Within rev-vdW-DF2, Zr2Sn3Se10 (C2/m) (uniaxially strained by -0.8% along [010]) is found to have a cell volume per atom of 26.0 Å³/atom.

Within r²SCAN, Na2BiInO4 (P2/m) is found to have a cell volume per atom of 13.7 Å³/atom.

In2Al5P7 (R3m) was studied in r²SCAN, where its cell volume per atom equals 21.9 Å³/atom.

YInS3 (P2_1/m) was studied in HSEsol, where its cell volume per atom equals 27.0 Å³/atom.

Eu2Mg3H10 (C2/m) was studied in r²SCAN, where its cell volume per atom equals 11.0 Å³/atom.

When CeRh3 (Pm-3m) is measured, the volume is 16.28 Å³/atom (diffraction). Within r²SCAN, CeRh3 (Pm-3m) is found to have a cell volume per atom of 16.4 Å³/atom.

When ScPd2Ga (Fm-3m) is measured, the volume is 15.97 Å³/atom (diffraction). Within r²SCAN, ScPd2Ga (P6_3/mmc) is found to have a cell volume per atom of 17.0 Å³/atom.

Experiment gives InSb (F-43m) a volume of 34.12 Å³/atom (diffraction). InSb (P4/nmm) was studied in GGA-PBEsol, where its cell volume per atom equals 27.5 Å³/atom.

W2NbMo (P-1) was studied in GGA-PBEsol, where its cell volume per atom equals 16.0 Å³/atom.

Within PET-OMat-S (machine-learned potential), Hg3S2Se (P-4m2) (P-4m2 configuration, 44% heteroatomic pairs) is found to have a cell volume per atom of 28.2 Å³/atom.

SrUTaO6 (P-31c) was studied in r2SCAN+U, where its cell volume per atom equals 15.6 Å³/atom.

Li3NbS3Te (R3m) ((0001) in-plane biaxial strain of +2%) was studied in r²SCAN, where its cell volume per atom equals 30.1 Å³/atom.

Within HSE06, Rh2(SO4)3 (R-3) is found to have a cell volume per atom of 12.5 Å³/atom.

HfCuCd (P4/nmm) was studied in r²SCAN, where its cell volume per atom equals 18.6 Å³/atom.

Mg2NiPd (Fm-3m) was studied in r²SCAN, where its cell volume per atom equals 14.8 Å³/atom.

Within r2SCAN+rVV10, CaI2 (P-3m1) is found to have a cell volume per atom of 40.2 Å³/atom.